DFT results

Compound; Symmetry; Case; Functional; Remark; Result; measured
PdPtSc₂; -; (110)-oriented slab, about 9 Å thick, with Li for the outermost Pd; HISS+SOC; -; D(E) averaged from about 0.2 eV below to about 0.2 eV above EF 0.611 states/eV per atom; -
MoZr₃C₄; R3̄m, no. 166; -; PBEsol; -; "D(E) averaged from about 0.2 eV below to about 0.2 eV above EF 0.258 states/eV per atom; arithmetic mean of the Voigt and Reuss shear moduli 183.5 GPa; Young's modulus E in the Hill approximation 447.2 GPa; C11 496.7 GPa; C12 132.6 GPa; C13 161.8 GPa"; -
Ga₅AlCu₂La₂; Amm2, no. 38; -; HSE06; -; D(E) averaged from about 0.2 eV below to about 0.2 eV above EF 0.283 states/eV per atom; -
Nb3Zr2W3; Immm; -; BEEF-vdW; -; D(E) averaged from about 0.2 eV below to about 0.2 eV above EF 1.075 states/eV per atom; -
HgSbP; P3m1, no. 156; -; HSE06; -; D(E) averaged from about 0.2 eV below to about 0.2 eV above EF 0.122 states/eV per atom; -
AgFr₂Cl₆; Fm3̄m, no. 225; at 6 GPa; HSE12; -; D(E) averaged from about 0.2 eV below to about 0.2 eV above EF 0.221 states/eV per atom; -
W₄CrSc; Cm, no. 8; at 6 GPa; PBEsol; -; D(E) averaged from about 0.2 eV below to about 0.2 eV above EF 0.692 states/eV per atom; -
NiPt₂Y₂; Immm, no. 71; -; HSE06; doubtful: the average over energy may be far from the value at the Fermi level itself, and can even change the other way; D(E) averaged from about 0.2 eV below to about 0.2 eV above EF 0.598 states/eV per atom; -
AgAl6; I4/mmm; -; r2SCAN; -; D(E) averaged from about 0.2 eV below to about 0.2 eV above EF 0.328 states/eV per atom; -
MnP-type MoAs; Pnma; -; r2SCAN; -; D(E) averaged from about 0.2 eV below to about 0.2 eV above EF 0.540 states/eV per atom; -
Cu₂VZrGe₄; P4mm, no. 99; on the lattice of NbVCu2Ge4; OFR2; -; D(E) averaged from about 0.2 eV below to about 0.2 eV above EF 0.250 states/eV per atom; -
L12 GaFe₃; -; +3% shear strain between [001] and [110]; r2SCAN; -; "D(E) averaged from about 0.2 eV below to about 0.2 eV above EF 0.400 states/eV per atom; mean magnitude of the group velocity on the Fermi surface 3.535 10⁵ m/s; spin polarisation in the vicinity of the Fermi level -42.36 %; largest single-site spin moment (m_max) 2.593 Bohr magnetons; strain energy 4.454 meV atom⁻¹; shear stress τ 3.922 GPa"; unstrained GaFe3 (Fm-3m): ordered moment 2.5 μB (for Fe)
CoMn₅; Pmmm, no. 47; -; TASK; -; D(E) averaged from about 0.2 eV below to about 0.2 eV above EF 0.910 states/eV per atom; -
(110)-oriented Mo₆W₃Nb₂ surface; C2/m, no. 12; 8.8 Å film; PBEsol; -; D(E) averaged from about 0.2 eV below to about 0.2 eV above EF 0.859 states/eV per atom; -
AgPdSc; I4mm, no. 107; on the lattice of ScAuAg; HSE06; -; "D(E) averaged from about 0.2 eV below to about 0.2 eV above EF 0.501 states/eV per atom; mean magnitude of the group velocity on the Fermi surface 5.253 10⁵ m/s"; -
IrRuZrSc; F4̄3m, no. 216; -; revTPSS; -; D(E) averaged from about 0.2 eV below to about 0.2 eV above EF 0.235 states/eV per atom; -
Ba5CuZn4; P4/mmm; -; r2SCAN; -; "D(E) averaged from about 0.2 eV below to about 0.2 eV above EF 0.875 states/eV per atom; arithmetic mean of the Voigt and Reuss shear moduli 13.34 GPa; Young's modulus E in the Hill approximation 33.58 GPa; C11 37.16 GPa; C12 15.63 GPa; C13 16.34 GPa"; -
AuNiAg₄; P4/mmm, no. 123; -; HSE06; -; "D(E) averaged from about 0.2 eV below to about 0.2 eV above EF 0.268 states/eV per atom; arithmetic mean of the Voigt and Reuss shear moduli 31.60 GPa; Young's modulus E in the Hill approximation 86.43 GPa; C11 156.5 GPa; C12 69.45 GPa; C13 100.3 GPa"; -
CoFeMn₂C₄; I4̄, no. 82; -; SOGGA; -; "D(E) averaged from about 0.2 eV below to about 0.2 eV above EF 0.431 states/eV per atom; spin polarisation in the vicinity of the Fermi level -89.61 %; largest single-site spin moment (m_max) 0.722 Bohr magnetons"; -
W₃Ta; P4/mmm, no. 123; -; LDA; -; "D(E) averaged from about 0.2 eV below to about 0.2 eV above EF 0.369 states/eV per atom; mean magnitude of the group velocity on the Fermi surface 8.085 10⁵ m/s"; -
(100)-oriented FeTaSi surface; Pnma, no. 62; 12.2 Å film; r²SCAN+rVV10; doubtful; "D(E) averaged from about 0.2 eV below to about 0.2 eV above EF 0.598 states/eV per atom; spin polarisation in the vicinity of the Fermi level 4.12 %; largest single-site spin moment (m_max) 2.608 Bohr magnetons"; -
NbWSSe3; P3m1; -; HSE06+D3(BJ); -; "D(E) averaged from about 0.2 eV below to about 0.2 eV above EF 0.336 states/eV per atom; arithmetic mean of the Voigt and Reuss shear moduli 44.73 GPa; Young's modulus E in the Hill approximation 109.9 GPa; C11 208.3 GPa; C12 55.11 GPa; C13 13.65 GPa"; -
Fe₃Ti₂Y; P4/mmm, no. 123; -; mBEEF; -; D(E) averaged from about 0.2 eV below to about 0.2 eV above EF 0.346 states/eV per atom; -
VWS₄; Cmm2, no. 35; -; rSCAN; -; D(E) averaged from about 0.2 eV below to about 0.2 eV above EF 0.429 states/eV per atom; -
Au₂IrCd₃; P4/mmm, no. 123; on the lattice of Mg3IrAu2; r2SCAN; -; "D(E) averaged from about 0.2 eV below to about 0.2 eV above EF 0.244 states/eV per atom; direction-averaged Drude plasma frequency 6.365 eV; Drude ħω_p (ab-plane component) 6.531 eV; Drude plasma frequency for light polarized along c 6.021 eV; orientationally averaged ρλ figure of merit 12.91 10⁻¹⁶ Ω m²; in-plane ρλ product 11.98 10⁻¹⁶ Ω m²"; -
TiVMoCo; P4mm; (110) surface, 8.5 Å film; r2SCAN; -; D(E) averaged from about 0.2 eV below to about 0.2 eV above EF 1.001 states/eV per atom; -
GaZn₂Lu₃; P4/mmm, no. 123; on the lattice of Y3Zn2Ga; PBEsol; -; "D(E) averaged from about 0.2 eV below to about 0.2 eV above EF 0.743 states/eV per atom; direction-averaged Drude plasma frequency 4.140 eV; Drude ħω_p (ab-plane component) 4.223 eV; Drude plasma frequency for light polarized along c 3.968 eV; orientationally averaged ρλ figure of merit 13.77 10⁻¹⁶ Ω m²; in-plane ρλ product 13.24 10⁻¹⁶ Ω m²"; -
Zr₄C₃O; Cmmm, no. 65; on the lattice of Ti4C3O; PBEsol; -; D(E) averaged from about 0.2 eV below to about 0.2 eV above EF 0.209 states/eV per atom; -
AlAuHf; P6₃/mmc, no. 194; on the lattice of NbAuAl; HSE06; -; D(E) averaged from about 0.2 eV below to about 0.2 eV above EF 0.559 states/eV per atom; -
Pd₂HfMg; Fm3̄m, no. 225; -; BEEF-vdW; -; "D(E) averaged from about 0.2 eV below to about 0.2 eV above EF 0.628 states/eV per atom; mean magnitude of the group velocity on the Fermi surface 5.690 10⁵ m/s"; -
Zn₂CuCa; R3m, no. 160; -; r²SCAN+SOC; -; "D(E) averaged from about 0.2 eV below to about 0.2 eV above EF 0.436 states/eV per atom; mean magnitude of the group velocity on the Fermi surface 7.438 10⁵ m/s"; -
Li5AgCu4; Cmmm; -2.25% uniaxial strain along [100], other dimensions held; HSE12; -; "D(E) averaged from about 0.2 eV below to about 0.2 eV above EF 0.243 states/eV per atom; tension-positive uniaxial stress -1.906 GPa"; -